SrCaMg6 in Amm2 was studied in r2SCAN meta-GGA, where its Sr 4d contribution to N(E_F) in states per eV per Sr atom equals 1.28 and its Ca 3d contribution to N(E_F) in states per eV per Ca atom equals 0.82.
Within r2SCAN meta-GGA, Ti4TaAl3 in P4/mmm is found to have a Ti–Al nearest-neighbor distance of 2.82 Å and a Ti–Ta nearest-neighbor distance of 2.85 Å.
HfTi4Rh5 in P4/mmm was studied in r2SCAN meta-GGA, where its N(E_F) equals 1.09 per eV per atom.
Within DFT-LDA, H5NCl2 in Imm2 is found to have a frequency of the lowest Γ-point optical mode (negative values denote imaginary frequencies) of 92.92 cm-1.
Mg on Ga's site in BaGaAlTe4 in P4/nbm was studied in r²SCAN+rVV10 with HSE06 band edges (remark: further charges may be stable), where its (-/0) defect level above the top of the valence band equals 0.38 eV and its (-/0) defect level below the bottom of the conduction band equals 1.29 eV.
Within r2SCAN meta-GGA, Cr3FeIr12 in P4/mmm (remark: metallic, and in good metals electrons carry most of the heat) is found to have a B/G of 1.54, a speed of longitudinal sound waves of 5.52 km/s, a S-wave velocity V_S of 3.26 km/s, a mean acoustic wave velocity of 3.61 km/s, a Debye temperature T_D of 448 K and a κ_ph,min of 1.2 W/m·K.
Within DFT (PBEsol), GaBP2 in P3m1 is found to have an enthalpy of formation of -0.16 eV per atom.
Zr3VCo8 in R3m was studied in r2SCAN meta-GGA, where its Zr 4d orbital occupancy per atom equals 3.2, its occupied Zr 4d band centre relative to E_F equals -2.59 eV, its V 3d orbital occupancy per atom equals 3.8, its occupied V 3d band centre relative to E_F equals -1.41 eV, its Co 3d orbital occupancy per atom equals 7.8 and its occupied Co 3d band centre relative to E_F equals -2.43 eV.
NpSi3 in P4/mmm was studied in DFT-LDA, where its enthalpy of formation equals -0.25 eV per atom.
Within PET-OMat-S (machine-learned potential), Li3Hg2In3Se8 in P-4 is found to have an enthalpy of formation of -0.71 eV per atom.
A (001) slab of Ca2Ir2In in Immm (Ca-terminated, with Ir2In beneath) was studied in r2SCAN meta-GGA, where its specific surface energy equals 0.91 J m⁻².
ThCu2 in P6/mmm was studied in r2SCAN meta-GGA, where its one-dimensional r.m.s. amplitude of vibration of thorium atoms at 0 K equals 0.033 Å and its one-dimensional r.m.s. amplitude of vibration of copper atoms at 0 K equals 0.047 Å.
Mg3Rh4Bi in R-3m was studied in r2SCAN meta-GGA, where its Rh 4d orbital occupancy per atom equals 8.7, its occupied Rh 4d band centre relative to E_F equals -2.25 eV, its Bi 6s orbital occupancy per atom equals 1.6, its occupied Bi 6s band centre relative to E_F equals -12.30 eV, its Bi 6p orbital occupancy per atom equals 3.3 and its occupied Bi 6p band centre relative to E_F equals -4.73 eV.
Mg6ZnO7 in I4/mmm was studied in DFT (PBEsol), where its frequency of the lowest Γ-point optical mode (negative values denote imaginary frequencies) equals 110.4 cm-1, its mean clamped-ion dielectric constant equals 3.445, its orientation-averaged phonon thermal conductivity at room temperature equals 21.23 W/m·K, its lattice contribution to the thermal conductivity normal to the c axis at room temperature equals 25.04 W/m·K, its lattice thermal conductivity (κ_xx + κ_yy + κ_zz)/3 at room temperature with one isotope per element equals 22.36 W/m·K and its n_∞ (orientational average) equals 1.856.
Nb vacancy in Ca4Nb2O9 in P21/c (site 4e at 0.33 0.51 0.16) was studied in r²SCAN with HSE06 band edges, where its number of unpaired electrons in the -5 charge state equals 0.00.
Within r²SCAN+rVV10, La2ZnSi in P21/m is found to have a density of states within about 0.4 eV of the Fermi energy of 0.860 states/eV per atom.
C18H10Cl2P2O4 in P21/c was studied in r²SCAN+D3(BJ), where its mass density equals 1.772 g/cm^3, its average nearest-neighbor distance equals 1.227 Å, its lattice parameter a equals 14.29 Å, its unit-cell edge length b equals 3.447 Å, its lattice constant c equals 17.78 Å and its interaxial angle β in the conventional cell equals 115.2 degrees.
Within r²SCAN+U, ZnMnSn2O6 in R3 is found to have a maximum phonon frequency of 642 cm-1, a frequency of the highest longitudinal optical (LO) mode at the Γ point of 627 cm-1, a phonon band center of 341 cm-1, a Debye temperature from the first moment of the phonon density of states of 655 K, a width of the widest forbidden frequency range between phonon bands of 29 cm-1 and a zero-point energy of 63.5 meV per atom.
Within HSE06 hybrid DFT, antifluorite Rb2O (at 1.5 GPa) is found to have a volume per atom of 24.6 Å^3/atom. When Rb2O (Fm-3m) at ambient pressure is measured, the volume is 25.52 Å³/atom (diffraction).
O on P's site next to S on P's site in zinc-blende GaP in F-43m was studied in r2SCAN meta-GGA (remark: the host may rearrange around O_P–S_P(0)), where its binding energy (O_P′ + S_P• ⇌ (O_P-S_P)×, isolated defects minus complex) equals 0.96 eV.
Sr2CoCuSn4 in Amm2 was studied in r2SCAN meta-GGA, where its ρ × λ (worst axis) equals 89.7 ×10⁻¹⁶ Ω m².
Within r2SCAN meta-GGA, ScNi2In2 in P4/nmm is found to have an In 5p orbital occupancy per atom of 2.5 and an occupied In 5p band centre relative to E_F of -3.11 eV.
Ta6Co5Cu in Immm was studied in DFT (PBEsol), where its mass density equals 14.07 g/cm^3, its average nearest-neighbor distance equals 2.632 Å, its lattice parameter a equals 4.313 Å, its unit-cell edge length b equals 6.095 Å, its lattice constant c equals 12.96 Å and its Ta-site bond distance averaged over the first neighbor shell equals 2.724 Å.
RuP3O9 in P-1 was studied in HSE06 hybrid DFT, where its calculated direct band gap equals 2.64 eV.